Q: What does r2SCAN+rVV10 give for the potassium aluminum sulfide K3AlS3 (C2/m, no. 12)?
A: The Vzz(Al) is 2.08 ×10²¹ V/m², the EFG asymmetry parameter η at the Al site is 0.63, the abs(CQ) for Al is 7.36 MHz and the highest Al NQR frequency is 2.07 MHz.

Q: What does DFT-r2SCAN give for Al5C3N (P6_3mc, no. 186) (uniaxial strain ε = -1% along [11-20]) (remark: without LO-TO splitting)?
A: The highest-frequency Γ mode without LO–TO splitting is 894 1/cm.
When unstrained Al5C3N (P63mc) is measured, the highest zone-centre phonon is 855 cm⁻¹ (powder, Raman backscattering).

Q: What does r2SCAN+rVV10 give for a (0001) slab of yttrium zinc aluminum selenide YZn2AlSe5 (R3m, no. 160) (remark: may be polar)?
A: The specific surface energy is 0.42 J/m^2.

Q: What does DFT-r2SCAN give for the barium lanthanum niobium oxide Ba2LaNbO6 (P2_1/c, no. 14)?
A: The electron DOS mass mde is 1.2 m₀, the NC (300 K) is 3.3e+19 cm⁻³, the energy distance from the lowest conduction band to the next is 0.00 eV, the effective mass of a hole (m*h) is 3.5 m₀, the m*_DOS,h is 9.2 m₀ and the VB effective density of states at 300 K is 6.9e+20 cm⁻³.

Task: estimate the DFT-r2SCAN result for LaPdZn4 intermetallic (Pmma, no. 51).
Answer: average Bader volume per La atom 23.5 Å^3, average Bader volume per Pd atom 20.1 Å^3 and average Bader volume per Zn atom 17.2 Å^3

Q: What does DFT-r2SCAN give for La2Zn3Ga5 intermetallic (P-4m2, no. 115)?
A: The average Bader volume per La atom is 23.1 Å^3, the average Bader volume per Zn atom is 17.8 Å^3 and the average Bader volume per Ga atom is 19.5 Å^3.

Q: What does DFT-r2SCAN give for Zr2NiGeSi (C2/m, no. 12)?
A: The L* is 75, the CIELAB a* is 1, the yellowness (b*) is 5 and the C*ab is 5.

Task: estimate the DFT-PBEsol result for a substitutional vanadium impurity at the Fe site in manganese iron silicide MnFe2Si (Fm-3m, no. 225) (1 in every 16 substituted) (remark: doubtful).
Answer: near-Fermi-level density of states (DOS, window half-width ≈ 0.4 eV) 0.796 states/eV per atom, spin polarization near the Fermi level 73.61 %, total spin magnetic moment of the cell 21.04 μB and highest spin moment of any atom 2.381 μB

Q: What does DFT-PBEsol give for PbMoO4 (lead(II) molybdate) (I4_1/amd, no. 141)?
A: The direction-averaged hole mass mh (harmonic mean) is 0.589 m₀, the G_VRH is 17.87 GPa, the Young's modulus (Voigt–Reuss–Hill average) is 49.35 GPa, the C11 is 111.5 GPa and the C12 is 30.95 GPa.
Experimentally, PbMoO4 (I41/a) has a shear modulus of 25.05 GPa (298 K, Hill average from single-crystal elastic constants, ultrasonic pulse) and a Young's modulus of 66 GPa.

Task: estimate the DFT-r2SCAN result for Sc2AgGe2 (P4/mbm).
Answer: Vzz(Sc) 1.78 ×10²¹ V/m², EFG asymmetry parameter η at the Sc site 0.98, abs(CQ) for Sc 9.48 MHz, highest Sc NQR frequency 1.82 MHz, Vzz(Ag) -0.66 ×10²¹ V/m² and EFG asymmetry parameter η at the Ag site 0.00

Q: What does r2SCAN + SOC give for holes in BaMoON2 (C222_1, no. 20) (remark: The undoped crystal's own electrons and holes change the coefficient by 10 μV/K or more up to 10¹⁸ per cm³ at 900 K, and the second set's often at heavier doping and lower temperature too. Those values hang on the gap, and on giving electrons and holes the same relaxation time. r2SCAN usually makes a gap too narrow. HSE06 gives these bands a gap of 1.85 eV)?
A: The 600 K Seebeck coefficient when doped to 1e+18 carriers per cubic centimeter is 753 uV/K, the 600 K Seebeck coefficient when doped to 1e+19 carriers per cubic centimeter is 555 uV/K, the 600 K Seebeck coefficient when doped to 1e+20 carriers per cubic centimeter is 362 uV/K and the 600 K Seebeck coefficient when doped to 1e+21 carriers per cubic centimeter is 188 uV/K.

Q: What does M06-SX give for In3GaAl2N6 (P3m1)?
A: The calculated Eg (direct) is 1.866 eV.

Task: estimate the DFT-r2SCAN result for MgHfAuIn intermetallic (P4mm, no. 99).
Answer: Drude plasma energy ħΩ_p 4.71 eV, rms band velocity at the Fermi level 5.96 ×10⁵ m/s, ρλ 14.1 ×10⁻¹⁶ Ω m², ωp,min 4.53 eV, maximum plasma frequency 5.06 eV and ρ × λ (best axis) 13.9 ×10⁻¹⁶ Ω m²

Task: estimate the DFT-r2SCAN result for Sr2PdZn4Ga3 intermetallic (P-4m2, no. 115).
Answer: worst-axis resistivity scaling figure of merit ρ0 × λ 31.1 ×10⁻¹⁶ Ω m²

Task: estimate the r2SCAN+rVV10 result for the cesium silver iodide Cs3Ag2I7 (I4/mmm, no. 139).
Answer: calculated electronic band gap 0.00 eV

Task: estimate the r2SCAN+rVV10 result for an excess electron self-trapped as a small polaron in C13H11ClCuN3 (Cmc2_1, no. 36) (remark: no self-trapped carrier was found).
Answer: stabilisation energy of the self-trapped state 0.00 eV